{"formula": "CaCO3 (R-3c, hexagonal axes, Z = 6, 298 K, diffraction)", "source": "lab-measured", "unit-cell volume": "366.9 Å³, or 12.23 Å³ per atom"}
{"formula": "H6C3NO2 (P-1, 24 atoms per cell, 120 K, diffraction)", "source": "lab-measured", "unit-cell volume": "196 Å³, or 8.17 Å³ per atom"}
{"formula": "BN (hexagonal (h-BN), P63/mmc, 4 atoms per cell)", "source": "lab-measured", "unit-cell volume": "36.17 Å³, or 9.04 Å³ per atom"}
{"formula": "UOCl (PbFCl type, P4/nmm, Z = 2)", "source": "lab-measured", "unit-cell volume": "109.6 Å³, or 18.27 Å³ per atom"}